intermetallic Fe13Co3 (No. 221), (110)-oriented surface | r²SCAN | surface formation energy: 2.60 J/m^2
ScH2 on β-Ga2O3(010) | r2SCAN with HSE06 band edges (remark: this method failed its lab check) | electron barrier height: -0.03 eV | hole barrier height: 4.22 eV
ordered W0.5Mo0.5Te2 (No. 35) | r2SCAN+rVV10 | atomic volume: 26.4 A^3/atom
Cu3SnS4 (P-43m) | r²SCAN | reflectivity at 450 nm: 21 % | reflectivity at 550 nm: 20 % | reflectivity at 633 nm: 18 % | reflectivity at 650 nm: 18 %
vanadium telluride (VTe2) (No. 12) | r2SCAN+rVV10 | zz component of the V electric-field-gradient tensor in its principal axis system: 3.38 ×10²¹ V/m² | vanadium electric field gradient (EFG) asymmetry parameter: 0.42 | magnitude of the V quadrupole coupling constant: 4.25 MHz | max. NQR freq. (V): 0.894 MHz
cobalt silicide (CoSi4) (No. 152) | r²SCAN | plasma energy ħω_p: 2.31 eV | RMS Fermi velocity: 2.97 ×10⁵ m/s | product of resistivity and mean free path: 31.4 ×10⁻¹⁶ Ω m² | ωp,min: 2.26 eV | largest principal plasma frequency: 2.42 eV | resistivity–mean free path product along the best axis: 30.9 ×10⁻¹⁶ Ω m²
Fe7Pb7F34 (C2/m) | r²SCAN (remark: not the ground state) | atomic volume: 14.2 A^3/atom; vs experiment: volume 14.24 Å³/atom (diffraction)
SbTeSe (C2/m), holes | HSE06+SOC | thermopower at 300 K for a doping level of 1e+18 cm⁻³: 399 μV K⁻¹ | thermopower at 300 K for a doping level of 1e+19 cm⁻³: 242 μV K⁻¹ | thermopower at 300 K for a doping level of 1e+20 cm⁻³: 145 μV K⁻¹ | thermopower at 300 K for a doping level of 1e+21 cm⁻³: 63 μV K⁻¹
cubic GaP, Ga self-interstitial, in the growth environment that most promotes this defect | r2SCAN with HSE06 band edges | energy of defect formation with the Fermi level at the gap centre: 3.56 eV
intermetallic CaSc2In3 (No. 123) | r²SCAN | shear modulus: 26.0 GPa | Young's modulus: 67.5 GPa | Poisson ratio: 0.30 | theoretical density: 5.44 g/cm³ | inverse volume compressibility: 56.5 GPa | elastic anisotropy index Aᵁ: 4.9
lanthanum magnesium tantalum nitride (LaMg2TaN4) (No. 31) | r²SCAN (remark: without LO-TO splitting) | maximum zone-center phonon frequency (no LO-TO splitting): 839 1/cm
IrPt (Pmma), on the lattice of CoPt | HSEsol | lowest Γ-point phonon frequency excluding acoustic modes (imaginary reported as negative): 87.72 1/cm
strontium tin oxide (Sr4Sn3O10) (No. 139), +2.4% biaxial strain in (100), no Poisson relaxation | MN15-L | theoretical E_gap: 2.63 eV
cesium lithium tin chloride (Cs2Li2SnCl6) (No. 12) | HSE06 | theoretical E_gap: 4.21 eV
ordered SnSe0.5S1.5 (No. 8) | r2SCAN and r2SCAN+rVV10 (remark: signs depend on the cell's orientation) | bare electronic contribution to r23: 0.41 pm/V | bare electronic contribution to r42: 0.45 pm/V | bare electronic contribution to r11: 0.52 pm/V | bare electronic contribution to r53: 0.28 pm/V | bare electronic contribution to r31: 0.25 pm/V | bare electronic contribution to r13: 0.10 pm/V
Sc4Ru2PdIn (R-3m) | r²SCAN (remark: metallic, and in good metals electrons carry most of the heat) | B/G: 2.91 | vl: 5.11 km/s | S-wave velocity VS: 2.48 km/s | mean sound velocity vm: 2.79 km/s | θD: 317 K | lower limit of lattice thermal conductivity: 0.82 W/mK
amorphous O60La40, interstitial Na atom | HSE06 (remark: this method failed its lab check; a learned potential made the glass; the carrier often lies away from the defect) | SD of the (+1/0) level above EV over sites: 0.13 eV
intermetallic Pd6SnBi (No. 123) | r²SCAN | resistivity–mean free path product along the worst axis: 22.1 ×10⁻¹⁶ Ω m²
ordered MgTe0.5Se0.5 (No. 156) | r2SCAN+rVV10 shifted to the HSE06 gap | refractive index perpendicular to the c axis at 589 nm: 2.30 | refractive index along the c axis at 589 nm: 2.34
Y3ScGa2 (Ibam) | r²SCAN | 11 component of the elastic stiffness tensor in Voigt notation: 112 GPa | 12 component of the elastic stiffness tensor in Voigt notation: 40.1 GPa | 13 component of the elastic stiffness tensor in Voigt notation: 16.7 GPa | 22 component of the elastic stiffness tensor in Voigt notation: 133 GPa | 23 component of the elastic stiffness tensor in Voigt notation: 36.5 GPa | 33 component of the elastic stiffness tensor in Voigt notation: 120 GPa
cubic VBaO3 | r2SCAN+U | net magnetization: 0.20 μB per atom
intermetallic HfZr5 (No. 189) | r²SCAN | ε2^inter(0.5 eV): 35 | ε2^inter(0.75 eV): 56 | ε2^inter(1 eV): 42 | ε2^inter(1.25 eV): 37 | ε2^inter(1.5 eV): 38 | ε2^inter(2 eV): 29
CuSnOS (P4/nmm) | r2SCAN+rVV10 | DOS(EF): 0.35 per eV per atom
ordered Mg0.125Zn0.875O (No. 156) | r²SCAN | zz component of the Mg electric-field-gradient tensor in its principal axis system: 0.26 ×10²¹ V/m² | magnesium electric field gradient (EFG) asymmetry parameter: 0.00 | magnitude of the Mg quadrupole coupling constant: 1.23 MHz | max. NQR freq. (Mg): 0.369 MHz